{"formula": "HgLi2O2", "sg": "I4/mmm, no. 139", "xc": "r2SCAN+D4", "V/N [Å³ per atom]": 14}
{"formula": "LiKO", "sg": "C2/c, no. 15", "xc": "HSE06", "V/N [Å³ per atom]": 16}
{"formula": "PbICl", "sg": "P4/nmm, no. 129", "xc": "rev-vdW-DF2", "V/N [Å³ per atom]": 31}
{"formula": "SnTl2Te2", "sg": "Cm, no. 8", "case": "NM calculation", "xc": "r2SCAN+rVV10", "V/N [Å³ per atom]": 33}
{"formula": "MgLi2O2", "sg": "Fdd2, no. 43", "xc": "r²SCAN", "V/N [Å³ per atom]": 10}
{"formula": "ordered Cd0.5Zn0.5Te", "sg": "P3m1, no. 156", "xc": "bond-order (force field)", "V/N [Å³ per atom]": 31}
{"formula": "Zn2CaAsP", "sg": "P2/m, no. 10", "xc": "r²SCAN", "V/N [Å³ per atom]": 20}
{"formula": "K3Nb3O12B2", "sg": "P31m, no. 157", "observed": "volume 13.16 Å³/atom (diffraction)", "xc": "r2SCAN+rVV10", "V/N [Å³ per atom]": 13}
{"formula": "pyrite FeS2", "sg": "Pa-3, no. 205", "observed": "volume 13.24 Å³/atom (diffraction)", "xc": "PBEsol", "V/N [Å³ per atom]": 13}
{"formula": "Rh6MgYb4Sb6", "sg": "Im-3m, no. 229", "xc": "r²SCAN", "V/N [Å³ per atom]": 20}
{"formula": "CsCl-type AlCo", "xc": "r²SCAN", "V/N [Å³ per atom]": 11}
{"formula": "CaLiSb", "sg": "P4/nmm, no. 129", "xc": "r2SCAN+rVV10", "V/N [Å³ per atom]": 25}
{"formula": "MoSi2-type Ni2Ta", "case": "uniaxially strained by +1% along [110]", "observed": "unstrained Ni2Ta (I4/mmm): volume 13.23 Å³/atom (diffraction)", "xc": "PBEsol", "V/N [Å³ per atom]": 13}
{"formula": "Y2CSe", "sg": "R-3m, no. 166", "xc": "r²SCAN", "V/N [Å³ per atom]": 20}
{"formula": "Ni4MnLa", "sg": "Cmmm, no. 65", "xc": "r²SCAN", "V/N [Å³ per atom]": 15}
{"formula": "RuThSi", "sg": "P4/nmm, no. 129", "xc": "PBE", "V/N [Å³ per atom]": 21}